r2SCAN predicts that NbSc2UC4 in P2/m has an energy above hull of 7 meV/atom, a cohesive energy of 6.92 eV/atom, a states at Fermi level of 0.46 per eV per atom, an unenhanced Sommerfeld coefficient of 8.72 mJ/(mol K²), a density of 7.52 g/cm³ and a formation energy with spin-orbit coupling of -0.654 eV/atom.
r2SCAN predicts that Sc2Mg5Zr in I4/mmm has an energy above hull of 59 meV/atom, a cohesive energy of 2.77 eV/atom, a states at Fermi level of 0.52 per eV per atom, an unenhanced Sommerfeld coefficient of 9.76 mJ/(mol K²) and a density of 2.79 g/cm³.
r2SCAN predicts that Ni9CrV2 in P4/mmm has an energy above hull of 28 meV/atom, a cohesive energy of 4.68 eV/atom, a states at Fermi level of 0.49 per eV per atom, an unenhanced Sommerfeld coefficient of 13.9 mJ/(mol K²) and a density of 8.59 g/cm³.
r2SCAN predicts that NiCo3Mg2 in R-3m has an energy above hull of 50 meV/atom, a cohesive energy of 3.72 eV/atom, a states at Fermi level of 0.71 per eV per atom, an unenhanced Sommerfeld coefficient of 10.02 mJ/(mol K²) and a density of 5.95 g/cm³.
r2SCAN gives CeThPu2N4 in P2/m an energy above hull of 0.0 meV/atom, a cohesive energy of 6.11 eV/atom, a states at Fermi level of 0.27 per eV per atom, an unenhanced Sommerfeld coefficient of 5.04 mJ/(mol K²), a density of 11.79 g/cm³ and a formation energy with spin-orbit coupling of -1.674 eV/atom.
r2SCAN gives Al2GaSc6 in P42/mnm an energy above hull of 65 meV/atom, a cohesive energy of 4.17 eV/atom, a states at Fermi level of 0.71 per eV per atom, an unenhanced Sommerfeld coefficient of 15.03 mJ/(mol K²) and a density of 3.42 g/cm³.
r2SCAN gives Ni3SrSi2 in P63/mmc an energy above hull of 27 meV/atom, a cohesive energy of 4.73 eV/atom, a states at Fermi level of 0.46 per eV per atom, an unenhanced Sommerfeld coefficient of 6.48 mJ/(mol K²) and a density of 5.62 g/cm³.
r2SCAN+rVV10 predicts that Al–Ba–Si–Sr–O glass (22.2 at.% Al, 10.3 at.% Ba, 6.6 at.% Si, 2.1 at.% Sr and 58.8 at.% O) (remark: a learned potential made the glass) has a vibrational entropy at 300 K of 2.25 k_B per atom and a zero-point energy of 81.3 meV/atom.
r2SCAN+rVV10, harmonic predicts that Ba2Rb2SbP in Cmm2 (element: Ba) has a ratio of the lowest phonon gap's upper edge to its lower (1 if there is no gap) by r2SCAN of 1.13, a zero-point energy by r2SCAN of 15.8 meV per atom, a vibrational entropy at 298 K by r2SCAN of 311.4 J/(mol K), a mean frequency of Ba's vibrations by r2SCAN of 78 cm⁻¹, a mean force constant of Ba by r2SCAN of 59 N/m and a root-mean-square displacement of Ba along one axis at 0 K by r2SCAN of 0.0456 Å.
r2SCAN predicts that In4BaF12 in Im-3m has an energy above hull of 141 meV/atom, a cohesive energy of 4.13 eV/atom, a states at Fermi level of 0.11 per eV per atom, an unenhanced Sommerfeld coefficient of 4.2 mJ/(mol K²) and a density of 4.25 g/cm³.
r2SCAN+U predicts that NiK2O2 in I4/mmm has an isochoric heat capacity (50 K) of 35.0 J/(mol K), an isochoric heat capacity (100 K) of 74.0 J/(mol K), an isochoric heat capacity (200 K) of 99.0 J/(mol K), an isochoric heat capacity (298 K) of 108.5 J/(mol K), an isochoric heat capacity (600 K) of 119.5 J/(mol K) and an isochoric heat capacity (1000 K) of 122.5 J/(mol K).
r2SCAN+rVV10 gives Pu2PaRb3S6 in C2/m an energy above hull of 0.0 meV/atom, a cohesive energy of 4.83 eV/atom, a states at Fermi level of 0.65 per eV per atom, an unenhanced Sommerfeld coefficient of 18.4 mJ/(mol K²), a density of 5.70 g/cm³ and a formation energy with spin-orbit coupling of -1.876 eV/atom.
r2SCAN gives Au2ScCa in P4/mmm an energy above hull of 17 meV/atom, a cohesive energy of 4.08 eV/atom, a states at Fermi level of 0.67 per eV per atom, an unenhanced Sommerfeld coefficient of 6.28 mJ/(mol K²), a density of 9.30 g/cm³ and a formation energy with spin-orbit coupling of -0.871 eV/atom.
r2SCAN predicts that Zr2As2TeSe in Imm2 has an energy above hull of 38 meV/atom, a cohesive energy of 4.76 eV/atom, a states at Fermi level of 0.07 per eV per atom, an unenhanced Sommerfeld coefficient of 0.96 mJ/(mol K²), a density of 6.82 g/cm³ and a formation energy with spin-orbit coupling of -1.110 eV/atom.
PBEsol+DMFT predicts that CoNi5 in Cmmm has an electronic heat capacity coefficient γ of 154.74 mJ/(mol K²).
r2SCAN, harmonic predicts that zinc-blende BeSe in F-43m has a ratio of the lowest phonon gap's upper edge to its lower (1 if there is no gap) by r2SCAN of 2, a zero-point energy by r2SCAN of 60.6 meV per atom and a vibrational entropy at 298 K by r2SCAN of 42.8 J/(mol K).
PET-MAD, harmonic, at constant volume, on a structure that the potential relaxed and DFT didn't gives AlB8 in P-1 a harmonic heat capacity at 298 K by a learned potential of 122.4 J/(mol K).
PBEsol predicts that Ge3C in R3m has an entropy at 298.15 K of 101.44 J/(mol K).
PBEsol+DMFT gives PtRh2Cd6 in P-3m1 an electronic heat capacity coefficient γ of 8.739 mJ/(mol K²).
r2SCAN predicts that Co2Pd2Pt3 in C2/m has an energy above hull of 33 meV/atom, a cohesive energy of 5.04 eV/atom, a states at Fermi level of 0.76 per eV per atom, an unenhanced Sommerfeld coefficient of 12.60 mJ/(mol K²), a density of 15.35 g/cm³ and a formation energy with spin-orbit coupling of -0.078 eV/atom.
PBEsol+DMFT predicts that Pt3V in P63/mmc has an electronic heat capacity coefficient γ of 23.040 mJ/(mol K²).
r2SCAN predicts that NiBaN in P42/mmc has an energy above hull of 71 meV/atom, a states at Fermi level of 0.43 per eV per atom, an unenhanced Sommerfeld coefficient of 3.00 mJ/(mol K²) and a density of 6.27 g/cm³.
PBEsol+DMFT gives Ti3SiO in Cmcm an electronic heat capacity coefficient γ of 5.990 mJ/(mol K²).
r2SCAN gives Ti3GeO8 in C222 an isochoric heat capacity (50 K) of 18 J/(mol K), an isochoric heat capacity (100 K) of 71 J/(mol K), an isochoric heat capacity (200 K) of 163 J/(mol K), an isochoric heat capacity (298 K) of 216 J/(mol K), an isochoric heat capacity (600 K) of 272 J/(mol K) and an isochoric heat capacity (1000 K) of 289 J/(mol K).
r2SCAN gives GaZnPS in R3m a vibrational entropy (50 K) of 9.6 J/(mol K), a vibrational entropy (100 K) of 32.8 J/(mol K), a vibrational entropy (200 K) of 76.8 J/(mol K), a vibrational entropy (298 K) of 110.0 J/(mol K), a vibrational entropy (600 K) of 175.2 J/(mol K) and a vibrational entropy (1000 K) of 225.2 J/(mol K).
r2SCAN, harmonic gives Al6Ba5O14 in Cmc21 a ratio of the lowest phonon gap's upper edge to its lower (1 if there is no gap) by r2SCAN of 1.06, a zero-point energy by r2SCAN of 69.9 meV per atom and a vibrational entropy at 298 K by r2SCAN of 508 J/(mol K).
PBEsol+DMFT gives CoZrSi in Pnma an electronic heat capacity coefficient γ of 5.667 mJ/(mol K²).
r2SCAN predicts that Rh2CoV3 in Cmmm has an energy above hull of 69 meV/atom, a cohesive energy of 5.21 eV/atom, a states at Fermi level of 0.86 per eV per atom, an unenhanced Sommerfeld coefficient of 12.18 mJ/(mol K²) and a density of 8.92 g/cm³.
PBEsol+DMFT predicts that Cu3BaO4 in Cmmm has an electronic heat capacity coefficient γ of 24.696 mJ/(mol K²).
r2SCAN predicts that CaLa2PdO6 in P21/c has an isochoric heat capacity (50 K) of 36 J/(mol K), an isochoric heat capacity (100 K) of 91 J/(mol K), an isochoric heat capacity (200 K) of 166 J/(mol K), an isochoric heat capacity (298 K) of 202 J/(mol K), an isochoric heat capacity (600 K) of 235 J/(mol K) and an isochoric heat capacity (1000 K) of 244 J/(mol K).
r2SCAN predicts that Ho2NiSn6 in Cmmm (remark: 4f levels left out) has an energy above hull of 0.0 meV/atom, a states at Fermi level of 0.31 per eV per atom, an unenhanced Sommerfeld coefficient of 6.66 mJ/(mol K²), a density of 8.51 g/cm³ and a formation energy with spin-orbit coupling of -0.475 eV/atom.
When Ni3Sn (P63/mmc) is measured, the Sommerfeld coefficient is 9 mJ/(mol K²) (from the heat capacity, on a polycrystal). PBEsol+DMFT gives L12 Ni3Sn in Pm-3m an electronic heat capacity coefficient γ of 9.420 mJ/(mol K²).